Laboratory data

As measured, LuMo6Se8 (rhombohedral, R-3, Z = 3, hexagonal axes) is found to have a volume of the unit cell of 896.8 Å³.
ReAl12 (WAl12 type, Im-3, 26 atoms per cell) was studied experimentally, and its volume of the unit cell equals 426.4 Å³.
LaOF (β, R-3m, hexagonal axes, 18 atoms per cell) was studied experimentally, and its volume of the unit cell equals 287.2 Å³.
As measured, Nb2Bi2PbO9 (P4/mmm, Z = 4, diffraction) is found to have a volume of the unit cell of 789.9 Å³.